Calculations on LaYO3 (lanthanum yttrium oxide) (P3m1) (-0.75% (0001) biaxial strain) with PET-OMat-S (machine-learned potential) yield a direction-averaged lattice contribution to the thermal conductivity at 300 K of 3.703 W m⁻¹ K⁻¹, a lattice contribution to the thermal conductivity normal to the c axis at 300 K of 3.651 W m⁻¹ K⁻¹, a lattice thermal conductivity parallel to c (300 K) of 3.808 W m⁻¹ K⁻¹ and a κl,avg (300 K, no isotope scattering) of 3.704 W m⁻¹ K⁻¹. Calculations on ZnSnP2 (P-4m2) (at 8 GPa) with PET-OMat-S (machine-learned potential) yield a direction-averaged lattice contribution to the thermal conductivity at 300 K of 49.51 W m⁻¹ K⁻¹, a lattice contribution to the thermal conductivity normal to the c axis at 300 K of 50.95 W m⁻¹ K⁻¹, a lattice thermal conductivity parallel to c (300 K) of 46.63 W m⁻¹ K⁻¹ and a κl,avg (300 K, no isotope scattering) of 59.08 W m⁻¹ K⁻¹. In experiments on ZnSnP2 (I-42d) at ambient pressure, the thermal conductivity is 4.2 W/(m K) (polycrystal, 300 K, flash thermal diffusivity). With PET-MAD-S 1.6 (machine-learned potential), we obtain for CuAu-ordered CuInTe2 (P-4m2) a direction-averaged lattice contribution to the thermal conductivity at 300 K of 9.759 W m⁻¹ K⁻¹, a lattice contribution to the thermal conductivity normal to the c axis at 300 K of 10.37 W m⁻¹ K⁻¹, a lattice thermal conductivity parallel to c (300 K) of 8.540 W m⁻¹ K⁻¹ and a κl,avg (300 K, no isotope scattering) of 9.918 W m⁻¹ K⁻¹. In the lab, CuInTe2 (chalcopyrite, I-42d) shows a thermal conductivity of 4.9 W/(m K) (300 K). Calculations on Cd3HgSe4 (R3m) with DFT (PBEsol) (remark: doubtful) yield a direction-averaged lattice contribution to the thermal conductivity at 300 K of 2.149 W m⁻¹ K⁻¹, a lattice thermal conductivity parallel to c (300 K) of 1.538 W m⁻¹ K⁻¹ and a κl,avg (300 K, no isotope scattering) of 2.183 W m⁻¹ K⁻¹. Calculations on MgZnSSe (R3m) with DFT (r2SCAN) yield a direction-averaged lattice contribution to the thermal conductivity at 300 K of 16.80 W m⁻¹ K⁻¹, a lattice contribution to the thermal conductivity normal to the c axis at 300 K of 18.45 W m⁻¹ K⁻¹, a lattice thermal conductivity parallel to c (300 K) of 13.48 W m⁻¹ K⁻¹ and a κl,avg (300 K, no isotope scattering) of 17.70 W m⁻¹ K⁻¹. With DFT (r2SCAN), we obtain for InGaSb2 (P-4m2) (3/3 SL) a direction-averaged lattice contribution to the thermal conductivity at 300 K of 10.95 W m⁻¹ K⁻¹, a lattice contribution to the thermal conductivity normal to the c axis at 300 K of 12.18 W m⁻¹ K⁻¹, a lattice thermal conductivity parallel to c (300 K) of 8.476 W m⁻¹ K⁻¹ and a κl,avg (300 K, no isotope scattering) of 11.05 W m⁻¹ K⁻¹. Experiment gives Ga0.5In0.5Sb (alloy, F-43m) a thermal conductivity of 0.053 W/(cm K), or 5.3 W/(m K) (polycrystal, 300 K). With DFT (r2SCAN), we obtain for MgZnO2 (P-4m2) (under an applied pressure of 4.5 GPa) a direction-averaged lattice contribution to the thermal conductivity at 300 K of 48.42 W m⁻¹ K⁻¹, a lattice contribution to the thermal conductivity normal to the c axis at 300 K of 52.70 W m⁻¹ K⁻¹, a lattice thermal conductivity parallel to c (300 K) of 39.86 W m⁻¹ K⁻¹ and a κl,avg (300 K, no isotope scattering) of 53.42 W m⁻¹ K⁻¹. Calculations on gray tin (tin) with DFT (r2SCAN) yield a direction-averaged lattice contribution to the thermal conductivity at 300 K of 23.33 W m⁻¹ K⁻¹ and a κl,avg (300 K, no isotope scattering) of 24.73 W m⁻¹ K⁻¹. As measured, Sn (white, I41/amd) has a thermal conductivity of 66.6 W/(m K) (298 K). Calculations on Ca2SCl2 (P-3m1) with rev-vdW-DF2 (remark: doubtful) yield a direction-averaged lattice contribution to the thermal conductivity at 300 K of 5.306 W m⁻¹ K⁻¹, a lattice thermal conductivity parallel to c (300 K) of 1.466 W m⁻¹ K⁻¹ and a κl,avg (300 K, no isotope scattering) of 5.411 W m⁻¹ K⁻¹. Calculations on LiBeSb (P63mc) with PET-OMat-S (machine-learned potential) yield a direction-averaged lattice contribution to the thermal conductivity at 300 K of 11.07 W m⁻¹ K⁻¹, a lattice contribution to the thermal conductivity normal to the c axis at 300 K of 9.969 W m⁻¹ K⁻¹, a lattice thermal conductivity parallel to c (300 K) of 13.27 W m⁻¹ K⁻¹ and a κl,avg (300 K, no isotope scattering) of 11.31 W m⁻¹ K⁻¹. With DFT (r2SCAN), we obtain for YLuNi2Sb2 (P-4m2) a direction-averaged lattice contribution to the thermal conductivity at 300 K of 6.490 W m⁻¹ K⁻¹, a lattice contribution to the thermal conductivity normal to the c axis at 300 K of 6.553 W m⁻¹ K⁻¹, a lattice thermal conductivity parallel to c (300 K) of 6.365 W m⁻¹ K⁻¹ and a κl,avg (300 K, no isotope scattering) of 6.596 W m⁻¹ K⁻¹. With DFT (r2SCAN), we obtain for AlAsO4 (aluminum arsenate) (I-4) (remark: doubtful: two programs disagree under PBEsol) a direction-averaged lattice contribution to the thermal conductivity at 300 K of 8.506 W m⁻¹ K⁻¹, a lattice contribution to the thermal conductivity normal to the c axis at 300 K of 9.537 W m⁻¹ K⁻¹, a lattice thermal conductivity parallel to c (300 K) of 6.445 W m⁻¹ K⁻¹ and a κl,avg (300 K, no isotope scattering) of 8.509 W m⁻¹ K⁻¹.